Calculated properties

When Mo2Ni3Ir3 in P-6m2 is calculated with r²SCAN, the cell volume per atom is 13 Å³/atom.
When Bi2Mn2Se5 in P-3m1 is calculated with r²SCAN, the cell volume per atom is 26 Å³/atom.
When U2CAs in R-3m, #166 is calculated with r²SCAN, the cell volume per atom is 20 Å³/atom.
We ran r²SCAN on MoMn2P12 in C2/c, #15 and found that its cell volume per atom is 14 Å³/atom.
We ran GGA-PBEsol on Ta in Im-3m (at 8 GPa) and found that its cell volume per atom is 17 Å³/atom. In experiments on Ta (Im-3m) at ambient pressure, the volume is 18.06 Å³/atom (diffraction).
We ran r²SCAN on Li2OsTaO6 in R3, #146 and found that its cell volume per atom is 10 Å³/atom.
We ran RPBE on InAl2As2Sb in I-4m2, #119 and found that its cell volume per atom is 28 Å³/atom.
When Th2Be3Ge in P-6m2, #187 is calculated with r²SCAN, the cell volume per atom is 19 Å³/atom.
When AlGa3P4 in P-43m, #215 is calculated with r2SCAN+D3(BJ), the cell volume per atom is 20 Å³/atom.
We ran r²SCAN on Y3Pd2Si3 in Cmcm, #63 and found that its cell volume per atom is 20 Å³/atom.
We ran GGA-PBEsol on RhCdSb in F-43m, #216 and found that its cell volume per atom is 20 Å³/atom.
We ran r²SCAN on RhZn2 in Cmcm and found that its cell volume per atom is 13 Å³/atom.
When Ca2MgTl3 in P4/mmm, #123 is calculated with GGA-PBEsol, the cell volume per atom is 26 Å³/atom.
We ran GGA-PBEsol on ZrNbC in R3m, #160 and found that its cell volume per atom is 15 Å³/atom.
When BaLaCu4O8 in I-4, #82 is calculated with r²SCAN, the cell volume per atom is 13 Å³/atom.
When Ru3Ni in P-6m2, #187 is calculated with GGA-PBEsol, the cell volume per atom is 13 Å³/atom.